{"compound": "elpasolite AlLiNa2H6", "method": "HSE06", "calculated bandgap energy [eV]": 3.8}
{"compound": "Ge5Si", "space_group": "P3m1", "system": "+2.25% biaxial strain in the (11-20) plane, other dimensions held", "method": "PBEsol", "strain energy [meV atom⁻¹]": 11.95, "average in-plane stress (tensile positive) [GPa]": 3.571}
{"compound": "PbGaO4B", "space_group": "Pnma", "method": "r2SCAN+rVV10", "formation energy per atom [eV/atom]": -2.1}
{"compound": "HgSeO2F", "space_group": "P-1", "method": "the Bethe-Salpeter equation (on r2SCAN's bands)", "Bethe-Salpeter binding energy Eb of the first singlet exciton [eV]": 1.009, "first bright exciton energy above S1 [meV]": 0.000, "total oscillator strength of the lowest bright exciton [per nm³]": 2.36, "oscillator strength of the first bright exciton along its strongest polarization direction [per nm³]": 7.1, "singlet–triplet energy gap ΔEST [meV]": 556.3}
{"compound": "PuNaF4", "space_group": "P3", "method": "r²SCAN", "remark": "the magnetic order is undecided", "largest local moment [Bohr magnetons]": 4.47, "saturation magnetic polarisation Js [T]": 0.73, "energetic preference for ferromagnetism over the lowest-lying alternative ordering [meV per magnetic atom]": 0.0}
{"compound": "RuLuH", "space_group": "P4/mmm", "method": "r2SCAN+rVV10", "V/N [A^3/atom]": 13}
{"compound": "Rh2MgO4", "space_group": "Fd-3m", "system": "cell parameters taken from MgAl2O4", "method": "PBEsol", "conduction-band effective mass [m_e]": 0.56}
{"compound": "NaMgH3 (sodium magnesium hydride)", "space_group": "Pnma", "lab value": "volume = 11.39 Å³/atom (diffraction)", "method": "PBE", "V/N [A^3/atom]": 11}
{"compound": "β-lithium sulfate", "space_group": "P21/c", "system": "uniaxially strained by -1.5% along [010]", "method": "r²SCAN", "conduction-band effective mass [m_e]": 0.63}
{"compound": "Si (silicon)", "system": "(100)-oriented surface", "lab value": "surface ionisation energy = 5.3 eV (diamond, single crystal, (100) face, clean 2x1 reconstructed surface)", "method": "r²SCAN", "surface ionization potential (IP) [eV]": 5.1}
{"compound": "HgAs2O6", "space_group": "P63/mcm", "system": "start: r²SCAN", "method": "GW (G0W0@r2SCAN)", "calculated bandgap energy [eV]": 3.3}
{"compound": "K2TcOF4", "space_group": "P4/mmm", "method": "r²SCAN", "magnetic moment [μB/atom]": 0.0}
{"compound": "CuCaN", "space_group": "P63/mmc", "method": "PET-MAD-S 1.6 (machine-learned potential)", "B0 [GPa]": 112}
{"compound": "PbMgAg2Pt2", "space_group": "Imm2", "method": "LAK", "remark": "doubtful: it includes the strain energy of another functional's geometry", "energy relative to the composition-weighted average of PtAgPb and PtAgMg in their Imma forms [meV atom⁻¹]": 23.80}
{"compound": "BaFe2Si2O8", "space_group": "P-3", "method": "r2SCAN+U", "calculated minimum direct band gap [eV]": 3.54}
{"compound": "Al2Os", "space_group": "I4/mmm", "method": "r²SCAN", "shear modulus [GPa]": 157, "E-modulus [GPa]": 376}
{"compound": "Zn2CdSe2Te", "space_group": "P3m1", "method": "PBEsol", "calculated minimum direct band gap [eV]": 0.499}
{"compound": "AgLiS", "space_group": "F-43m", "method": "HSE06", "V/N [A^3/atom]": 18}
{"compound": "CsSbF6 (cesium hexafluoroantimonate)", "space_group": "P63mc", "method": "PBE", "calculated minimum direct band gap [eV]": 5.44}
{"compound": "ZrSeS", "space_group": "P3m1", "method": "r2SCAN+rVV10", "ρ [g/cm³]": 4.62, "energy above the convex hull of competing phases [meV atom⁻¹]": 0, "cohesive energy of the solid [eV/atom]": 5.60}
{"compound": "antiperovskite AlSc3C", "method": "optB88-vdW", "formation energy per atom [eV/atom]": -0.7}
{"compound": "MnTl2GeTe4", "space_group": "I-42m", "method": "PBEsol", "largest on-site spin moment [Bohr magnetons]": 3.947}
{"compound": "InAl2PAs2", "space_group": "I-4m2", "method": "PBEsol+D3(BJ)", "formation energy per atom [eV/atom]": -0.3}
{"compound": "Al2RbF7", "space_group": "P4/mmm", "method": "r²SCAN", "V/N [A^3/atom]": 13}